{"compound": "BiAlSb2S6", "space_group": "R3m", "method": "DD-r²SCANH", "theoretical band gap [eV]": 1.3}
{"compound": "CaCu4Al", "space_group": "Cmmm", "method": "r2SCAN", "theoretical band gap [eV]": 0.0}
{"compound": "W2TiS6", "space_group": "P-6m2", "method": "HSE06+D3(BJ)", "theoretical band gap [eV]": 0.0}
{"compound": "NaMgZnBeScSe5", "space_group": "Pm", "method": "HSE06", "theoretical band gap [eV]": 2.3}
{"compound": "rhombohedral Bi1 Na1 O6 Sc2", "space_group": "R3, no. 146", "system": "at a pressure of 8 GPa", "method": "revPBE0+SOC", "theoretical band gap [eV]": 4.4}
{"compound": "spinel CoCr2O4", "observed": "band gap 2.5 eV (single crystal, 10 K, optical conductivity onset from reflectivity)", "method": "r²SCANh", "theoretical band gap [eV]": 3.1}
{"compound": "triclinic Sb2 Se5 W1", "space_group": "P1, no. 1", "method": "r²SCAN+rVV10", "theoretical band gap [eV]": 0.7}
{"compound": "hexagonal Pb1 Se1", "space_group": "P6_3mc, no. 186", "observed": "Pb1 Se1 (cubic, Fm-3m): band gap 0.28 eV (direct)", "method": "LDA", "remark": "doubtful: the k-points may have missed a band edge, or a crossing of bands", "theoretical band gap [eV]": 0.2}